* Mg3IrPt2In3 [P-62m]: DFT-r2SCAN real permittivity ε′ at 633 nm -13, imaginary part of the relative permittivity at 633 nm 15
* Hf4PtPd [P4/mmm]: DFT-PBEsol lowest zone-center optical phonon frequency (negative if imaginary) 62.34 cm-1
* Cs3PbGe2Br9 [P-3m1]: r²SCAN+rVV10 centre of gravity of the occupied Ge 4s states with respect to the top of the valence band -7.34 eV, Ge 4p PDOS per atom integrated over occupied states 1.7, Br 4p PDOS per atom integrated over occupied states 5.5, centre of gravity of the occupied Br 4p states with respect to the top of the valence band -3.24 eV
* CoAsS [#31]: HSE12s theoretical E_gap 1.12 eV; vs measured: CoAsS (cobaltite, Pca21): band gap = 0.75 eV (298 K)
* LaNi2Sn2 [#139], (101) facet, top layer a half-occupied layer of La, then Ni: DFT-r2SCAN work function φ 3.30 eV
* Ti2Ir2Rh3Pt [#69]: PET-MAD-S 1.6 (machine-learned potential) heat of formation -0.77 eV per atom
* RbYS2 [P63/mmc], +1.5% biaxial strain in the (10-10) plane: DFT-HSE06 V/N 27.9 Å3/atom; vs measured: unstrained RbYS2 (R-3m): volume = 26.95 Å³/atom (302 K, diffraction)
* K2TeI6 [P21/c], interstitial H, in the growth that favours it most: r²SCAN+rVV10 with HSE06 band edges E_form (EF at midgap) 1.60 eV